| Compound | Symmetry | System | Functional | Remark | Result | observed |
|---|---|---|---|---|---|---|
| La₃Zn₂Si | Cmmm | - | DFT-PBEsol | - | lowest zone-center optical phonon frequency (negative if imaginary) 24.68 1/cm; electron-phonon coupling strength λ 0.789; electron mean free path λ (300 K) 2.321 nm | - |
| Y₄Pt₂In₅ | P2/m | - | DFT (r2SCAN) | - | real permittivity ε′ at 633 nm -4.2; imaginary permittivity ε″ at 633 nm 15 | - |
| Cs₂RbGaO₃ | C2/m | - | DFT (r2SCAN) | - | EFG Vzz (Rb) -2.64 ×10²¹ V/m²; EFG asymmetry parameter η at the Rb site 0.00; magnitude of the Rb quadrupole coupling constant 8.52 MHz; highest nuclear quadrupole resonance frequency of rubidium 4.26 MHz; EFG Vzz (Ga) 8.49 ×10²¹ V/m²; EFG asymmetry parameter η at the Ga site 0.19 | - |
| VRh₂Al₃ | P4/mmm | - | DFT (r2SCAN) | - | reflectance at 450 nm 46 %; reflectance at 550 nm 52 %; reflectance at 633 nm 52 %; reflectance at 650 nm 51 % | - |
| ZnSc₂O₄ | Fd3̄m | V_O | r2SCAN with HSE06 band edges | further charges may be stable | 0–0 transition energy for hole capture starting from charge state +1 3.09 eV; average vibrational quantum for hole capture by a center of charge +1 47 meV | - |
| Ba2Ag4Sn3Bi | P-4m2 | - | DFT (r2SCAN) | - | shear modulus of elasticity 16.5 GPa; elastic modulus 44.8 GPa; Poisson ratio (ν) 0.36; volumetric mass density 7.67 g cm⁻³; K 52.8 GPa | - |
| ordered In₀.₇₅Ga₀.₂₅P₀.₇₅As₀.₂₅ | Pm | at 6 GPa | PET-MAD-S 1.6 (machine-learned potential) | without LO-TO splitting | highest phonon wavenumber at q = 0 (without LO–TO splitting) 380 1/cm | - |
| ThPaSe₄ | P2/m | - | r2SCAN+D4 | - | theoretical direct gap Eg^dir 0.78 eV | - |
| (100) Rb₂LiDyBr₆ surface | Fm3̄m | outermost layer a half layer of Rb₂Br₂, subsurface LiDyBr₄, from the bulk band edges | r2SCAN+rVV10 | 4f levels left out | conduction band minimum below the vacuum level 1.54 eV | - |
| Ca₂Au₃Al₄Ge₂ | Cmmm | - | DFT (r2SCAN) | - | elastic modulus c11 121 GPa; elastic modulus c12 80.3 GPa; elastic modulus c13 52.3 GPa; elastic modulus c22 159 GPa; elastic modulus c23 57.1 GPa; elastic modulus c33 125 GPa | - |
| manganese disulphide | R3̄m | ε_biax = +1.2% in the (0001) plane | rVV10 | - | total magnetic moment per atom 0.99 Bohr magnetons per atom | - |
| Sr2AlO3F | P4/nmm | - | hybrid DFT (HSE06) | - | theoretical band gap Eg 5.07 eV | - |
| scandium(II) oxide | Fm3̄m | - | DFT (r2SCAN) | - | plasma frequency 7.76 eV; Fermi-surface rms average of vF 7.53 ×10⁵ m/s; ρλ 6.44 ×10⁻¹⁶ Ω m² | - |
| La₂ZnRhO₆ | R3̄ | - | DFT (r2SCAN) | - | La 5d projected DOS at the Fermi level (states/eV per La atom) 0.022; La 4f projected DOS at the Fermi level (states/eV per La atom) 0.007; Zn 3d projected DOS at the Fermi level (states/eV per Zn atom) 0.010; Rh 4d projected DOS at the Fermi level (states/eV per Rh atom) 0.70; O 2p projected DOS at the Fermi level (states/eV per O atom) 0.081 | - |
| CdAl₄As₄S | R3m | - | DFT (r2SCAN) | - | isochoric specific heat capacity (298 K) 0.401 J/g·K | - |
| VW₆Mo₅ | Immm | - | DFT (r2SCAN) | - | shear modulus of elasticity 140 GPa; elastic modulus 362 GPa; Poisson ratio (ν) 0.29; volumetric mass density 14.5 g cm⁻³; K 291 GPa; elastic anisotropy index Aᵁ 0.12 | - |
| Sc2Ni3Al9 | C2/c | - | DFT (r2SCAN) | - | maximum ρλ over the transport axes 42.9 ×10⁻¹⁶ Ω m²; spin polarisation of the current 29 % | - |
| InBAsSb | P4/mmm | - | DFT-PBEsol | - | formation energy per atom 0.76 eV/atom | - |
| Y₄Ti₃O₁₂ | R3̄ | - | MACE-MPA-0 (machine-learned potential) | - | bulk modulus 175 GPa | - |
| Sr₄CoMn₂O₉ | P1 | - | r2SCAN+U and HSE06 | - | effective e33 along the optimum direction 0.30 C/m²; maximum longitudinal piezoelectric strain coefficient 2.7 pC/N; maximum shear piezoelectric charge constant 6.0 pC/N; magnitude of the hydrostatic piezoelectric coefficient dh 0.1 pC/N; largest longitudinal piezoelectric voltage constant 16.5 mV m/N; maximum thickness-mode electromechanical coupling coefficient k_t² 0.3 % | - |
| La₂Pd₄Ga₃Sb | P4̄m2 | - | DFT (r2SCAN) | - | theoretical band gap including spin-orbit coupling 0.00 eV | - |
| Ba₂ZnAs₂ | Cmc2₁ | temperature: 300 K | r2SCAN+rVV10 | - | upper cut-off frequency enclosing 50% of the integrated spectral thermal conductivity κ(ω) for 100 nm grains 46 1/cm; upper cut-off frequency enclosing 90% of the integrated spectral thermal conductivity κ(ω) for 100 nm grains 117 1/cm | - |
| Sr₅MgGa₂ | I4/mcm | - | DFT (r2SCAN) | - | magnitude of the Ga quadrupole coupling constant 25.9 MHz; highest nuclear quadrupole resonance frequency of gallium 13.3 MHz | - |
| AuAl | Pnma | - | DFT (r2SCAN) | - | volumetric mass density 10.77 g cm⁻³; energy relative to competing phases 5 meV per atom; cohesive energy Ec 3.91 eV/atom; total DOS at the Fermi energy 0.23 per eV per atom | AuAl (distorted MnP (B31) type, P21/m): density = 11 g/cm³ (X-ray density, Guinier X-ray diffraction) |
| single-layer BiOI on a TaS₂ electrode | - | - | r2SCAN+rVV10 | - | Wad (unrelaxed) 0.253 J m⁻²; vertical separation dz at the interface 3.418 angstrom; WF of the contact 6.112 eV; vacuum level change (sheet-covered minus bare surface) -0.149 eV | - |
| Na2Mo2O7 | C2/m | (110) surface | DFT (r2SCAN) | - | surface ionisation energy 7.84 eV | - |
| V₂NbTa₂C₅ | R3m | Nb_Ta⁰ (site 2 of 2), supercell size: 40 atoms | DFT (r2SCAN) | - | electronic density of states near the Fermi level (within about 0.4 eV) 0.433 states/eV per atom | - |
| TaNbCrFe | P4mm | - | DFT (r2SCAN) | - | first-neighbor distance r(Nb–Cr) 2.66 angstrom; first-neighbor distance r(Ta–Fe) 2.66 angstrom | - |
| calcium monoaluminate | P2₁/m | - | the RPA on the volume (on r2SCAN's orbitals) | - | RPA equilibrium volume 10.42 A^3/atom | CaAl2O4 (P21/c): volume = 12.76 Å³/atom (diffraction) |
| samarium chromate(V) | I4₁22 | - | r2SCAN+U | - | effective mass of electrons in the (001) plane 7.9 m_0; electron m* (∥ c) 2.1 m_0 | - |
| ZrCu₂Zn₂₀ | Fd3̄m | - | DFT (r2SCAN) | - | D(EF) 0.30 per eV per atom | - |
| alpha-Ni2P2O7 | P21/c | - | r2SCAN+U | - | Ni phonon band center 212 1/cm; P phonon band center 648 1/cm; O phonon band center 536 1/cm | - |